Calculated properties

bcc tantalum by GGA-PBE → mean atomic volume 18 Å^3/atom; vs experimental value: volume = 18.01 Å³/atom (diffraction)
monoclinic NaCrCl₃ (P2₁/c) by r2SCAN+rVV10 → density 2.86 g/cc, crystal binding energy relative to isolated atoms 3.48 eV per atom
trigonal LaW₃O₉ (P3̄m1) by r²SCAN → signed spin polarisation of the current (majority +, minority −) 0.0 %, smallest principal value of the plasma frequency tensor 4.00 eV, max. eigenvalue of the ωp tensor 4.58 eV, resistivity scaling figure of merit ρ0 × λ 18.2 10⁻¹⁶ Ω m², resistivity–mean free path product along the most favorable axis 16.7 10⁻¹⁶ Ω m², worst-axis ρλ product 22.0 10⁻¹⁶ Ω m²
orthorhombic Ba₅O₃I₄ (Imm2) by r²SCAN → ion-clamped dielectric constant (r²SCAN) 3.73
orthorhombic NaMnSb (Cmcm) by r2SCAN+rVV10 → density 4.63 g/cc, formation energy with respect to competing phases 67 meV/atom, crystal binding energy relative to isolated atoms 2.89 eV per atom; vs experimental value: NaMnSb (Cu2Sb type, P4/nmm): density = 4.39 g/cm³ (measured density)
BiOF (R-3m) by r2SCAN+D4 → density 8.82 g/cc, formation energy with respect to competing phases 36 meV/atom; vs experimental value: BiOF (zavaritskite, P4/nmm): density = 9 g/cm³ (measured specific gravity)
rocksalt calcium sulfide by HSE06@PBE → calculated bandgap 3.5 eV; vs experimental value: band gap = 4.4 eV
PdHg2 (Fm-3m), wavelength: 633, thickness: 10 by GGA-PBEsol → lowest plasma energy ħω_p over all polarisations 6.87 eV, reflectance at 633 nm 73 %, −ε′/ε″ (633 nm) 1.36, color coordinate L* 84, a* (CIE 1976 L*a*b*) 3, color coordinate b* 9
orthorhombic KNiPO₄ (potassium nickel phosphate) (Pna2₁) by r2SCAN+U → ΔHf -2.2 eV per atom
rocksalt barium selenide (Fm3̄m) by PET-OMAD-S (machine-learned potential) → Poisson's ratio (Voigt–Reuss–Hill average) 0.276, polycrystalline longitudinal elastic wave velocity vl 3.617 km/s, polycrystalline transverse sound velocity 2.012 km/s, Debye temperature ΘD from the average sound velocity 203.3 K
brucite MgH₂O₂, +0.5% uniaxial deformation along [112̄0] by PBE+rVV10L → calculated bandgap 4.3 eV
Cu (copper) by GGA-PBEsol → mean atomic volume 11 Å^3/atom; vs experimental value: volume = 11.81 Å³/atom (diffraction)
tetragonal NbNi₅I₂ (I4/mmm) by r2SCAN+rVV10 → density 7.59 g/cc, crystal binding energy relative to isolated atoms 4.37 eV per atom, N(EF) 0.501 per eV per atom
tetragonal NaPdH₂ (P4/mmm) by PBEsol with the coupling to phonons → Sommerfeld coefficient 1.61 mJ/(mol K²)
monoclinic Sr₂TeSeO₆ (Pm) by PBE0@PBE → calculated smallest valence-to-conduction band gap at the same k-point 4.715 eV
BPS4 (I222) by r2SCAN, of the electrons alone → birefringence δ 0.508, index of refraction (n) 2.077
Mg2CdAs2 (P3m1) by r2SCAN+rVV10 → ΔHf -0.6 eV per atom
trigonal CeU₂O₆ (P3̄m1) by r2SCAN+U (remark: the magnetic order is undecided) → maximum atomic magnetic moment μ_max 1.47 μ_B, μ0M 0.38 T, magnitude of the spin polarisation of the Fermi-level density of states 100 %, energetic preference for ferromagnetism over the lowest-lying alternative ordering 1 meV per magnetic atom
α-titanium, under 6 GPa by MEAM (force field) → wavenumber of the lowest-lying optical phonon at the Brillouin zone centre (negative if imaginary) 176.6 cm⁻¹
orthorhombic Bi₂TiO₅ (Cmc2₁), temperature: 300 by Boltzmann equation in r2SCAN → direction-averaged lattice contribution to the thermal conductivity at room temperature from Boltzmann transport theory at the r2SCAN level 1.35 W/m-K
hexagonal diamond Si (P63/mmc), +1.5% uniaxial strain along [11-20] by GGA-PBEsol → bulk modulus B 90 GPa; vs experimental value: unstrained Si (diamond, Fd-3m): bulk modulus = 99 GPa
HfZr2N3 (I4/mmm) by PW91 → ΔHf -2.0 eV per atom
orthorhombic InAlN₂ (Pna2₁) by r²SCAN → static dielectric constant κ 10
orthorhombic SrAl₂Se₄ (Cccm) by the RPA on the volume (on PBEsol's orbitals) → V_RPA 26.59 Å^3/atom